Calculated properties

DFT-HSE06 run on V2O3F3 [P1] finished: theoretical VBM–CBM gap = 2.62 eV
DFT-HSE06 run on BaEuZn4Si3Ge [Cm, No. 8], 2 + 2 superlattice finished: theoretical VBM–CBM gap = 0.00 eV
DFT-HSE06 run on Ag4Cu3 [I4mm, No. 107] finished: theoretical VBM–CBM gap = 0.00 eV
DFT-HSE06 run on MnBrF [P21/m] finished: theoretical VBM–CBM gap = 4.55 eV
DFT-HSE06 run on β-Cu2P2O7 [C2/m, No. 12] finished: theoretical VBM–CBM gap = 4.25 eV
DFT-HSE06 run on Mg2FeNbO6 [R3] finished: theoretical VBM–CBM gap = 3.93 eV
RS-DDH+SOC run on HfSiO4 [I41/amd], -1% uniaxial strain along [110] finished: theoretical VBM–CBM gap = 8.19 eV [experimental value: unstrained HfSiO4 (amorphous): band gap 6.0 eV]
BLYP run on ZrAu2 [I4/mmm, No. 139], on the lattice of NbAu2 finished: theoretical VBM–CBM gap = 0.00 eV
DFT-r2SCAN run on La2Mg4PdCu [Amm2] finished: theoretical VBM–CBM gap = 0.00 eV
DFT-r2SCAN run on BaBi4Ti2Sn2O15 [Cmc21] finished: theoretical VBM–CBM gap = 2.84 eV
HSE06+D3 run on Bi2CuCoO6 [P2_1/c, No. 14] finished: theoretical VBM–CBM gap = 1.73 eV
mTASK run on ScZn3AlO6 [R3m], at 1.5 GPa finished: theoretical VBM–CBM gap = 3.67 eV
DFT-r2SCAN run on ZrTiAuIn [P4mm, No. 99] finished: theoretical VBM–CBM gap = 0.00 eV
DFT-PBEsol run on NaScSSe [P3m1] finished: theoretical VBM–CBM gap = 1.61 eV
DFT-HSE06 run on MgHg2ZnTe4 [R3m] finished: theoretical VBM–CBM gap = 0.98 eV
DFT-HSE06 run on Sn2TeSe [Pmc2_1, No. 26] finished: theoretical VBM–CBM gap = 0.83 eV
DFT-HSE06 run on CuMnTeSe [R3m] finished: theoretical VBM–CBM gap = 0.00 eV
DFT-r2SCAN run on η-Ta2N3 [Pnma] finished: theoretical VBM–CBM gap = 0.00 eV
r²SCAN+U run on Tl3BaMn2F9 [P-3m1, No. 164] finished: theoretical VBM–CBM gap = 2.95 eV
HSE06 with spin-orbit coupling run on Cu3AsO4 [I-42m, No. 121] finished: theoretical VBM–CBM gap = 0.37 eV
DFT-r2SCAN run on Ti20CrAl11 [P4/mmm] finished: theoretical VBM–CBM gap = 0.00 eV
DFT-HSE06 run on Cr2V4O13 [P2_1/c, No. 14] finished: theoretical VBM–CBM gap = 3.42 eV [experimental value: Cr2V4O13 (P21/c): band gap 2.52 eV (film, UV-vis spectroscopy)]
DFT-HSE06 run on Pb2SeTe [R-3m, No. 166] finished: theoretical VBM–CBM gap = 0.98 eV [experimental value: PbSe0.5Te0.5 (alloy, Fm-3m): band gap 0.3 eV (300 K, optical gap)]
DFT-HSE06 run on U2NpPuS4 [P-1, No. 2] finished: theoretical VBM–CBM gap = 0.00 eV